Simulation summary

As measured, WS2 (R3m) has a volume of 17.74 Å³/atom (diffraction). Calculations on 3R-WS2 (R3m) with r2SCAN+rVV10 yield a volume of 18 Å^3/atom.

With r2SCAN+rVV10 with HSE06 band edges, we obtain for a rhombohedral RbErO₂(0001)/rhombohedral NaTmS₂(10-14) heterostructure, fit 3 (remark: 4f levels left out) a VBM of RbErO₂ relative to NaTmS₂ of 2.26 eV and a CBM of RbErO₂ relative to NaTmS₂ of 4.18 eV.

With PET-OMat-S (machine-learned potential), we obtain for tetragonal TiCo₂ (I4₁/amd, tetragonal) a formation enthalpy of -0.3 eV per atom.

With hybrid DFT (HSE06), we obtain for Ni incorporated on the Cu sublattice (next to 3 Al, 3 Co, 1 Cu and 4 Hf) in trigonal Hf₂CoCu₃Al₂ (P3m1, trigonal) (1 in 12) an electronic density of states near the Fermi level (within about 0.4 eV) of 0.376 states/eV per atom.

Calculations on a neutral In-on-Ga antisite defect (site 6 of 6) in triclinic InGa₆AlSb₈ (P1, triclinic) (32-atom cell) with DFT (r2SCAN) yield a mean radial shift ⟨Δr⟩ of the defect's first neighbours (negative if inward) of 0.128 Å and a displacement d_max of the most displaced host atom of 0.143 Å.

Calculations on tetragonal Ba₄Co₂Ag₂CN (I4/mmm, tetragonal) with TM yield a formation enthalpy of -0.1 eV per atom.

With DFT (r2SCAN), we obtain for rhombohedral Ti₇C₆ (R-3m, rhombohedral) (remark: the magnetic order is undecided) a maximum local moment m_max of 0.25 μB, a net magnetization of 0.09 T, a magnitude of the spin polarization at the Fermi level of 2 % and an energy advantage of parallel spin alignment over the best alternative arrangement of 0.0 meV per magnetic atom.

With DFT (r2SCAN), we obtain for MgIn (P4/mmm) a ρ_a(300 K) of 5.1 μΩ cm and a resistivity ρ_c at room temperature of 6.2 μΩ cm.